Crystal	Symmetry	Case	experimental value	Functional	Result
L12 Pt3Sn	Pm-3m	-	volume 16.00 Å³/atom (diffraction)	DFT-PBEsol	atomic volume 16.1 Å3/atom
YMg2F7	P-31m	-	-	a learned potential	relative energy ΔE of the most stable other search candidate vs. this crystal (both optimised with a machine-learned potential alone) -119 meV atom⁻¹
Li4Si	P-3m1	-	-	DFT-HSE06	calculated E_gap 0.00 eV
Sn2GeS2Se4	Cm	2D form, 2L	-	PBE+D3(BJ)	cleavage energy Ecl 0.37 J/m^2
RbGeCl3	Pc	-	RbGeCl3 (P21/m): optical gap 3.9 eV (powder, UV-visible absorption edge)	DFT-HSE06	calculated E_gap 3.28 eV
CaPbTeO6	P42nm	-	-	DFT-r2SCAN	B0 139 GPa
TiPtGa	P63/mmc	spin-unpolarized	-	DFT-r2SCAN	atomic volume 15.2 Å3/atom
ZrIrSi3	I4mm	-	-	DFT-PBE	atomic volume 16.2 Å3/atom